At the DD-r2SCANH level, Li2Sr2PAs (P-6m2) shows a computed bandgap energy of 2.21 eV.
According to r2SCAN, Ca2YW2O8(AsO4) (I41/a) has an electron occupation of the 4d subshell per yttrium atom of 1.1, an occupied Y 4d band center relative to the valence band maximum of -2.87 eV, an electron occupation of the 5d subshell per tungsten atom of 3.1, an occupied W 5d band center relative to the valence band maximum of -3.77 eV, an electron occupation of the 4s subshell per arsenic atom of 0.5 and an occupied As 4s band center relative to the valence band maximum of -8.07 eV.
At the r2SCAN level, FeCoTaZr glass (atomic ratio Fe:Co:Ta:Zr = 69:15:10:6) (remark: a learned potential made the glass) shows a density of 9.05 g/cm³.
According to r2SCAN, V6W5Mo (Immm) has a σ_abs/V for a small spherical nanoparticle in water at λ = 400–700 nm of 11 μm²/μm³ and a σ_abs/V for a small spherical nanoparticle in water at λ = 700–1350 nm of 4.7 μm²/μm³.
According to LDA, ZrRh (Pnma, #62) has a cell volume per atom of 17.3 A^3/atom. When it is measured, the volume is 19.66 Å³/atom (diffraction).
At the r2SCAN+rVV10 with HSE06 band edges level, Ta2N(10-10) deposited on orthorhombic BiVO4(010) (remark: this method failed a lab check: a barrier's change between two metals on one substrate) shows a hole injection barrier of 3.15 eV.
At the PBEsol+DMFT level, NbCr2Se5S (Cm, #8) (+1% uniaxial strain along [010], other dimensions held) shows a largest long-lived d-shell local moment in the paramagnetic state of 2.802 Bohr magnetons and a max. d-shell μ_inst of 3.131 Bohr magnetons.
According to r2SCAN, FeAlH3 (Cmcm, #63) has an Eg (r2SCAN, no SOC) of 0.31 eV.
At the vdW-DF2 level, Sn3AsO4F3 (R3, #146) shows an electron effective mass m* of 1.18 m_0.
At the optB88-vdW level, Ta4AlC3 (P6_3/mmc, #194) shows a formation enthalpy of -0.55 eV per atom.
At the r2SCAN+rVV10 level, C4H6O6Zn (P2_1/c, #14) shows a Zn root mean square displacement (1D RMSD) at 298 K of 0.110 Å, a H root mean square displacement (1D RMSD) at 298 K of 0.170 Å, a C root mean square displacement (1D RMSD) at 298 K of 0.110 Å and an O root mean square displacement (1D RMSD) at 298 K of 0.121 Å.
According to r2SCAN with HSE06 band edges, O-site S in low-temperature monoclinic bismuth(III) phosphate (site 4e at 0.18 0.51 0.24) (remark: further charges may be stable) has a transition level (4+/2+) above Ev of 1.33 eV, a transition level (4+/2+) below Ec of 3.99 eV, a transition level (2+/0) above Ev of 1.56 eV, a transition level (2+/0) below Ec of 3.77 eV, a transition level (0/4-) above Ev of 4.97 eV and a transition level (0/4-) below Ec of 0.35 eV.
At the HSE06 + spin-orbit coupling level, CB electrons in IOF3 (iodine oxide trifluoride) (P2_12_12_1, #19) shows a Seebeck coefficient at room temperature and a carrier concentration of 1e+18 cm⁻³ of -470 μV/K, a Seebeck coefficient at room temperature and a carrier concentration of 1e+19 cm⁻³ of -275 μV/K and a Seebeck coefficient at room temperature and a carrier concentration of 1e+20 cm⁻³ of -108 μV/K.
At the r2SCAN+rVV10 with HSE06 band edges level, NiAl(110) on top of MgF2(110) shows an electron injection barrier of 2.70 eV.
According to GAM, FeIr4In3 (P4/mmm) (-2.4% biaxial strain in the (001) plane) (remark: doubtful: it relaxed to a cell whose proportions differ from the given one's by over 8%) has a net spin moment of 0.59 μ_B/atom.
At the r2SCAN level, CaAg6Ge2 (P4/mmm) shows an optical reflectivity R at 450 nm of 58 %, an optical reflectivity R at 550 nm of 61 %, an optical reflectivity R at 633 nm of 61 % and an optical reflectivity R at 650 nm of 62 %.
At the r2SCAN level, V6Mo5Ni (Immm, #71) shows a first-neighbor distance r(V–Mo) of 2.58 Å and a first-neighbor distance r(V–Ni) of 2.64 Å.
According to r2SCAN with HSE06 band edges, Sr-site La in Sr3WO6 (tristrontium tungstate) (R-3, #148) (remark: further charges may be stable) has a donor level (+/0) above Ev of 3.75 eV and a donor ionization energy (+/0) of 0.98 eV.
According to r2SCAN, YMnGe3 (P6_3/mmc, #194) has a CIE 1976 lightness of 78, an a* coordinate in CIELAB color space of 2, a CIE b* of 0.00 and a C* of 2.
At the r2SCAN+rVV10 level, Mg2Al2Se4S (P-3m1, #164) shows a shear modulus G of 22.6 GPa, a Young's modulus (Y) of 57.2 GPa, a Poisson's ratio ν of 0.27, a density of 3.70 g/cm³, an incompressibility K of 38.0 GPa and a universal anisotropy of 1.5.
At the r2SCAN level, CoGaSn (I4/mmm) shows a net spin moment of 0.00 μ_B/atom.
According to r2SCAN, ZrWGe (Pnma, #62) has a D(EF) with spin-orbit interaction of 0.37 per eV per atom.
At the r2SCAN+rVV10 level, a vaterite-type erbium borate(010) slab (C2/c, #15) (remark: 4f levels left out) shows a VBM depth below vacuum of 6.51 eV.
At the r2SCAN+rVV10 level, Ga8Sn3Te17 (P4, #75) shows a formation enthalpy of -0.31 eV per atom.